DFT results

cubic W-V compound WV (space group Fd-3m) by PBEsol -> atomic volume 14.3 Å^3/atom
Sc2Mo (space group P4/nmm) by r2SCAN+rVV10 -> atomic volume 21.1 Å^3/atom
monoclinic Cs3LaCe2Te6 (cesium lanthanum cerium telluride) (space group C2/m) by r2SCAN+rVV10 -> atomic volume 42.4 Å^3/atom
orthorhombic CsRb2MgBr5 (cesium rubidium magnesium bromide) (space group Immm) by r2SCAN+D3(BJ)-ATM -> atomic volume 36.6 Å^3/atom
hexagonal AgRhS2 (silver rhodium sulfide) (space group P63/mmc) by r²SCAN -> atomic volume 19.3 Å^3/atom
In2Al2PAs3 (space group Cmmm), at 8 GPa by PBEsol -> atomic volume 18.5 Å^3/atom
trigonal As3 Ge2 Si1 (space group P-3m1) by r2SCAN+rVV10 -> atomic volume 18.6 Å^3/atom
Sc2ZrAlC (space group P4/mmm) by PET-OMAD-S (machine-learned potential) -> atomic volume 17.8 Å^3/atom
tetragonal LiYTe2 (lithium yttrium telluride) (space group I41/amd) by PET-OMat-S (machine-learned potential) -> atomic volume 29.0 Å^3/atom
tetragonal SrIrCoSi2 (strontium iridium cobalt silicide) (space group I-4m2) by HSE06 -> atomic volume 17.1 Å^3/atom
AgZnPO4 (space group I-4), +0.8% biaxial strain in the (001) plane by MS0 -> atomic volume 14.4 Å^3/atom [experimental value: unstrained AgZnPO4 (P21/c): volume 14.08 Å³/atom (296 K, diffraction)]
rhombohedral C8 Mo1 Si4 Ti3 (space group R3m), pressurized to 6 GPa by PET-OMat-S (machine-learned potential) -> atomic volume 11.5 Å^3/atom
brannerite-type CuV2O6 (space group C2/m) by r²SCAN -> atomic volume 11.0 Å^3/atom
AcSCl (space group F-43m) by BEEF-vdW -> atomic volume 29.8 Å^3/atom
tetragonal Ir-Co-Ni compound Ir12Co2Ni (space group I4/m) by PBEsol -> atomic volume 13.4 Å^3/atom
Tl3Cu2Br2Cl5 (space group I4/mmm) by r2SCAN+U+rVV10 -> atomic volume 24.9 Å^3/atom
hexagonal TmPtAs (thulium platinum arsenide) (space group P63/mmc) by r²SCAN -> atomic volume 19.4 Å^3/atom
rhombohedral YSc5AlN7 (yttrium scandium aluminum nitride) (space group R3m), uniaxial strain ε = -2% along [1-100] by PBEsol -> atomic volume 11.1 Å^3/atom
monoclinic K6Hg3O (potassium mercury oxide) (space group C2/m), pressurized to 1 GPa by HSE06 -> atomic volume 35.9 Å^3/atom
monoclinic CeTiF7 (cerium titanium fluoride) (space group P21) by r2SCAN+U -> atomic volume 15.6 Å^3/atom
Ba3GeO (space group Im-3) by r2SCAN+rVV10 -> atomic volume 30.6 Å^3/atom
LaRh4Bi12 (space group Im-3) by r2SCAN+rVV10 -> atomic volume 27.1 Å^3/atom
trigonal Co1 O6 Pd1 Te1 (space group P-31c) by r2SCAN+U -> atomic volume 11.1 Å^3/atom
rhombohedral Sr-Cu-Ga compound Sr2CuGa (space group R3m) by rev-vdW-DF2 -> atomic volume 32.4 Å^3/atom